With r²SCAN, we obtain for Nb6SnSb (Pm-3, No. 200) an energy above hull of 0.0 meV/atom, a cohesive energy of 5.85 eV/atom, a states at Fermi level of 1.11 per eV per atom, an unenhanced Sommerfeld coefficient of 20.96 mJ/(mol K²), a density of 8.94 g/cm³ and a formation energy with spin-orbit coupling of -0.297 eV/atom.
Calculations on Sr2Mn2O5 (Pbam, No. 55) with r2SCAN+U yield an isochoric heat capacity (50 K) of 26.1 J/(mol K), an isochoric heat capacity (100 K) of 81.0 J/(mol K), an isochoric heat capacity (200 K) of 150.3 J/(mol K), an isochoric heat capacity (298 K) of 181.8 J/(mol K), an isochoric heat capacity (600 K) of 211.5 J/(mol K) and an isochoric heat capacity (1000 K) of 219.6 J/(mol K).
With r²SCAN, we obtain for MgTiRhGa (F-43m, No. 216) a lowest optical phonon at the zone centre (negative if imaginary) of 166.7 cm⁻¹, a mean linear thermal expansion coefficient at 300 K of 11.19 10⁻⁶/K, a mean Grüneisen parameter at 300 K of 1.909, a heat capacity at constant pressure at 300 K of 92.52 J/(mol K) and an entropy at 298.15 K of 114.24 J/(mol K).
Calculations on CoScTe (F-43m, No. 216) with r²SCAN yield a vibrational entropy (50 K) of 5.4 J/(mol K), a vibrational entropy (100 K) of 24.6 J/(mol K), a vibrational entropy (200 K) of 62.1 J/(mol K), a vibrational entropy (298 K) of 88.8 J/(mol K), a vibrational entropy (600 K) of 138.9 J/(mol K) and a vibrational entropy (1000 K) of 176.7 J/(mol K).
Calculations on LaAgPb (P63mc, No. 186) with r²SCAN yield an energy above hull of 0.0 meV/atom, a cohesive energy of 3.82 eV/atom, a states at Fermi level of 0.07 per eV per atom, an unenhanced Sommerfeld coefficient of 0.54 mJ/(mol K²), a density of 9.10 g/cm³ and a formation energy with spin-orbit coupling of -0.632 eV/atom.
Calculations on KNi2S2 (I4/mmm, No. 139) with PBEsol+DMFT yield an electronic heat capacity coefficient γ of 21.745 mJ/(mol K²). When it is measured, the Sommerfeld coefficient is 68 mJ/(mol K²) (from 1.8 to 20 K, from the heat capacity, on a polycrystal).
With PBEsol+DMFT, we obtain for CoNiAl2 (Cm, No. 8) an electronic heat capacity coefficient γ of 5.940 mJ/(mol K²).
With r²SCAN, we obtain for LaHf5 (P-62m) an energy above hull of 160 meV/atom, a cohesive energy of 5.80 eV/atom, a states at Fermi level of 0.86 per eV per atom, an unenhanced Sommerfeld coefficient of 12.12 mJ/(mol K²), a density of 11.76 g/cm³ and a formation energy with spin-orbit coupling of 0.162 eV/atom.